ordered GeS0.25Se0.5Te0.25 (space group No. 160); r2SCAN; lattice parameter a: 3.949 angstrom; lattice constant c: 42.96 angstrom; density ρ: 5.222 g/cc; ⟨dNN⟩: 2.645 angstrom
rhombohedral S (space group No. 148); B3LYP (remark: it relaxed far from the starting structure); lattice parameter a: 16.332 angstrom; lattice constant c: 8.629 angstrom; vs measured: a = 10.766, c = 4.225 Å (183 K, diffraction)
Ba2InSbP (space group No. 11), pressure: 0.5 GPa; r2SCAN; lattice parameter a: 8.178 angstrom; unit cell dimension b: 4.591 angstrom; lattice constant c: 10.17 angstrom; density ρ: 5.033 g/cc; ⟨dNN⟩: 2.854 angstrom
cubic Hf3N4 (space group No. 220), Ti atom occupying a Hf lattice site, 1 in every 12 substituted; r2SCAN; lattice parameter a: 6.686 angstrom; ⟨d⟩ from the doped site to its 8 NNs: 2.286 angstrom; ΔV_atom/V_atom: -0.894 %
Ca2Mg9La (space group C2/m), Zn substituting for Mg (site 3 of 3), 1 in 27; r2SCAN; lattice parameter a: 10.55 angstrom; unit cell dimension b: 6.161 angstrom; lattice constant c: 10.52 angstrom; ⟨d⟩ from the doped site to its 7 NNs: 2.959 angstrom; ΔV_atom/V_atom: -1.493 %
SrCuO2 (space group No. 63), Gd atom occupying a Sr lattice site, 1 in every 8 substituted; PBEsol; lattice parameter a: 3.536 angstrom; unit cell dimension b: 15.94 angstrom; lattice constant c: 3.930 angstrom; ⟨d⟩ from the doped site to its 7 NNs: 2.427 angstrom; ΔV_atom/V_atom: -1.194 %
Ba4AgAuO6 (space group No. 63), pressure: 15 GPa; r2SCAN; lattice parameter a: 13.00 angstrom; unit cell dimension b: 5.486 angstrom; lattice constant c: 10.69 angstrom; density ρ: 8.278 g/cc; ⟨dNN⟩: 2.194 angstrom; smallest first-neighbour distance of oxygen: 1.982 angstrom; vs measured: Ba4AgAuO6 (Cmcm): a = 13.275, b = 5.782, c = 11.396 Å (diffraction, on the paper's own axes)
Al5NAs3Sb (space group No. 8); r2SCAN; lattice parameter a: 20.42 angstrom; unit cell dimension b: 3.891 angstrom; lattice constant c: 5.429 angstrom; density ρ: 3.955 g/cc; ⟨dNN⟩: 2.263 angstrom; lattice parameter β (conventional cell): 105.3 °